{"formula": "CuSrP", "sg": "P6_3/mmc", "xc": "PET-OMAD-S (machine-learned potential)", "remark": "without LO-TO splitting", "maximum zone-center phonon frequency (no LO-TO splitting) [cm^-1]": 267}
{"formula": "AlCuPt2", "sg": "P3m1", "xc": "r2SCAN", "lowest q = 0 optical phonon frequency ν_opt (minus sign if imaginary) [cm^-1]": 50.68}
{"formula": "ordered Hf0.6Zr0.4N", "sg": "Immm", "xc": "PET-OMAD-S (machine-learned potential)", "lowest q = 0 optical phonon frequency ν_opt (minus sign if imaginary) [cm^-1]": 111.1}
{"formula": "CsCl-type FeCo", "case": "(1 1 0)-oriented surface, film thickness 9.9 Å", "xc": "r2SCAN", "calculated band gap [eV]": 0.00, "lab value": "bulk FeCo (phase not stated): band gap 0 eV (metallic, no gap)"}
{"formula": "Ru2BeO", "sg": "P3m1", "xc": "r2SCAN", "formation energy per atom [eV/atom]": -1.35}
{"formula": "OsSe2", "sg": "Pa-3", "xc": "PBEsol", "polycrystalline shear modulus in the Voigt-Reuss-Hill approximation [GPa]": 115.3, "aggregate Young's modulus Y (VRH) [GPa]": 285.5, "C11 [GPa]": 385.6, "C12 [GPa]": 79.94, "C44 [GPa]": 95.31, "ν_H": 0.238}
{"formula": "GdRbCs2I6", "sg": "P31c", "xc": "PBE", "largest atom-resolved magnetic moment [Bohr magnetons]": 6.92, "μ_0M [T]": 0.13, "energy of the lowest non-ferromagnetic order relative to the ferromagnetic state [meV per magnetic atom]": 0.0}
{"formula": "Ac2MgSnO6", "sg": "P21/c", "xc": "r2SCAN", "density [g/cc]": 8.52, "energy relative to the most stable decomposition products [meV/atom]": -59, "cohesion energy [eV/atom]": 5.98}
{"formula": "PbPd(CN)4", "sg": "P2/c", "xc": "r²SCAN, of the electrons alone", "birefringence": 0.252, "index of refraction": 1.888}
{"formula": "WSi", "sg": "P-6m2", "xc": "PBE", "calculated band gap [eV]": 0.00}
{"formula": "PtNiBa2O6", "sg": "P-3m1", "xc": "HSE06", "calculated band gap [eV]": 2.48}
{"formula": "Zr5Si3S", "sg": "P6_3/mcm", "xc": "r2SCAN", "average volume per atom [Å3/atom]": 18.3}
{"formula": "boron nitride", "sg": "F-43m", "xc": "PBEsol on HSE06 bands with spin–orbit coupling", "orientation-averaged electron mobility at 300 K [cm2/V·s]": 1140, "μ_h (300 K, directional average) [cm2/V·s]": 343.5, "lab value": "electron mobility 825 cm²/(V s) (295 K, Hall mobility, Hall effect), hole mobility 500 cm²/(V s) (cubic, 300 K)"}
{"formula": "HoCs3S3", "sg": "C2/m", "case": "temperature: 300", "xc": "Boltzmann equation in r²SCAN+rVV10", "mode-averaged phonon linewidth normalized by frequency at 300 K in r2SCAN with van der Waals corrections [%]": 8.8}
{"formula": "CsSbO3", "sg": "R-3", "xc": "HSE06", "calculated band gap [eV]": 4.13}
{"formula": "ordered CdS0.5Se0.25Te0.25", "sg": "I-4m2", "xc": "r2SCAN", "remark": "doubtful", "density of electronic states g(E) within roughly 0.2 eV on either side of the Fermi level [states/eV per atom]": 0.072}